{"compound": "Sn3 Zr5", "space_group": "P63/mcm", "method": "MACE-MPA-0 (a learned potential that was trained on PBE), at its own relaxed structure and not DFT's", "enthalpy of formation [eV per atom]": -0.6, "observed": "formation enthalpy = -0.7379 eV/atom (direct synthesis calorimetry)"}
{"compound": "F6 Ni2 Pb1", "space_group": "P-31m", "method": "AM05", "remark": "doubtful: it includes the strain energy of another functional's geometry", "enthalpy of formation [eV per atom]": -1.8}